First-principles data

PBEsol+DMFT gives V5W2Cr (space group I4/mmm, No. 139) (at 12 GPa) a Sommerfeld coefficient of 25.584 mJ/(mol K²).
PBEsol+DMFT gives Ti2Mo2C3N (space group R-3m, No. 166) a Sommerfeld coefficient of 6.456 mJ/(mol K²).
PBEsol+DMFT gives Tl2CuCl2Br2 (space group I4/mmm, No. 139) (+1% biaxial strain in the (110) plane) a Sommerfeld coefficient of 16.310 mJ/(mol K²).
PBEsol+DMFT predicts that Zr6FeGa2 (space group P-62m, No. 189) has a Sommerfeld coefficient of 25.929 mJ/(mol K²).
PBEsol+DMFT predicts that LaCo (space group P6_3/mmc, No. 194) (+1% biaxial strain in the (0001) plane, other dimensions held) has a Sommerfeld coefficient of 17.356 mJ/(mol K²).
PBEsol+DMFT gives FeTi2Si2 (space group P4/mbm, No. 127) a Sommerfeld coefficient of 18.200 mJ/(mol K²).
PBEsol+DMFT predicts that NbIrCuAl (space group P4/nmm, No. 129) has a Sommerfeld coefficient of 5.212 mJ/(mol K²).
PBEsol+DMFT gives MnGaAl (space group Amm2, No. 38) a Sommerfeld coefficient of 21.324 mJ/(mol K²).
PBEsol+DMFT gives NbPt5Zn2 (space group I4/mmm, No. 139) (-3% biaxial strain in the (001) plane) a Sommerfeld coefficient of 6.536 mJ/(mol K²).
PBEsol+DMFT predicts that Co6PdNi (space group Pmm2, No. 25) has a Sommerfeld coefficient of 132.40 mJ/(mol K²).
PBEsol+DMFT predicts that NiAg6 (space group R-3m, No. 166) has a Sommerfeld coefficient of 10.402 mJ/(mol K²).
PBEsol+DMFT predicts that CaRh2TlSn (space group I4mm, No. 107) (at 5 GPa) has a Sommerfeld coefficient of 4.930 mJ/(mol K²).
PBEsol+DMFT gives Pt3Ni5 (space group I-4m2, No. 119) a Sommerfeld coefficient of 64.968 mJ/(mol K²).
In the lab, RuO2 (P42/mnm) shows a Sommerfeld coefficient of 5.13 mJ/(mol K²) (from 1.1 to 10 K, from the heat capacity, on a single crystal). PBEsol+DMFT predicts that RuO2 (space group P4_2/mnm, No. 136) has a Sommerfeld coefficient of 13.824 mJ/(mol K²).
PBEsol+DMFT predicts that MgNiP (space group P-6m2, No. 187) has a Sommerfeld coefficient of 2.991 mJ/(mol K²).
PBEsol+DMFT gives Pb2TiS3Se3 (space group P3m1, No. 156) (on the lattice of Sn2TiS3Se3) a Sommerfeld coefficient of 5.085 mJ/(mol K²).
PBEsol+DMFT gives Ta5Ti3 (space group Im-3m, No. 229) a Sommerfeld coefficient of 39.232 mJ/(mol K²).
PBEsol+DMFT predicts that ordered Ta1.5Nb0.5N (space group P3m1, No. 156) has a Sommerfeld coefficient of 2.466 mJ/(mol K²).
PBEsol+DMFT predicts that a (11-20)-oriented BaMoSbO6 surface (space group P312, No. 149) (5.4 Å film) has a Sommerfeld coefficient of 13.374 mJ/(mol K²).
Measurements on unstrained V3Si (A15, Pm-3n) find a Sommerfeld coefficient of 55.2 mJ/(mol K²) (normal state extrapolated to 0 K, specific heat). PBEsol+DMFT gives A15 V3Si (space group Pm-3n, No. 223) (+2.25% shear strain between [110] and [001]) a Sommerfeld coefficient of 23.472 mJ/(mol K²).
PBEsol+DMFT gives RuPt (space group Pmma) (on the lattice of FePt) a Sommerfeld coefficient of 7.178 mJ/(mol K²).
PBEsol+DMFT predicts that Sc5Co4Ge (space group P4/mmm, No. 123) (on the lattice of Sc5Co4Sn) has a Sommerfeld coefficient of 14.54 mJ/(mol K²).
PBEsol+DMFT gives Rh2Al3 (space group P-3m1, No. 164) a Sommerfeld coefficient of 7.175 mJ/(mol K²).
PBEsol+DMFT gives Zr2Co2Sn (space group Cmmm, No. 65) a Sommerfeld coefficient of 10.830 mJ/(mol K²).
PBEsol+DMFT predicts that CoNi3 (space group Pmmn, No. 59) has a Sommerfeld coefficient of 105.08 mJ/(mol K²).
PBEsol+DMFT gives CuPdNi2 (space group P2/m, No. 10) a Sommerfeld coefficient of 69.16 mJ/(mol K²).
When unstrained MnSi (P213) is measured, the Sommerfeld coefficient is 36 mJ/(mol K²) (from C/T extrapolated to 0 K). PBEsol+DMFT gives B20 MnSi (space group P2_13, No. 198) (+2.25% biaxial strain in the (001) plane) a Sommerfeld coefficient of 14.666 mJ/(mol K²).
PBEsol+DMFT gives MnRh2Al3 (space group P4/mmm, No. 123) a Sommerfeld coefficient of 52.332 mJ/(mol K²).
PBEsol+DMFT gives Y2PdSi (space group Amm2) a Sommerfeld coefficient of 4.808 mJ/(mol K²).
PBEsol+DMFT gives A15 Cr3Ge (-4.5% biaxial strain in the (111) plane) a Sommerfeld coefficient of 8.644 mJ/(mol K²).
PBEsol+DMFT gives La3RhZn3Sn2 (space group P-62m, No. 189) a Sommerfeld coefficient of 8.379 mJ/(mol K²).
PBEsol+DMFT predicts that Ti2IrPtNi2Al2 (space group P-4m2) has a Sommerfeld coefficient of 19.568 mJ/(mol K²).